{"compound": "calcium magnesium niobium nitride Ca₄MgNb₃N₈", "space_group": "R3̄m", "method": "r²SCAN", "bulk elastic modulus [GPa]": 186}
{"compound": "C15 CaRh₂", "method": "r²SCAN", "room-temperature resistivity [μΩ·cm]": 75.0}
{"compound": "ordered PrAgZn₀.₅Hg₀.₅Ga₂", "space_group": "C222", "method": "PET-OMat-S (machine-learned potential)", "minimum optical phonon frequency ω_min at the Γ point (imaginary modes negative) [cm-1]": 39.51}
{"compound": "SiBCNH3Cl5", "space_group": "P21/m", "experimental value": "volume 18.13 Å³/atom (100 K, diffraction)", "method": "r2SCAN+rVV10", "atomic volume [Å^3/atom]": 17.6}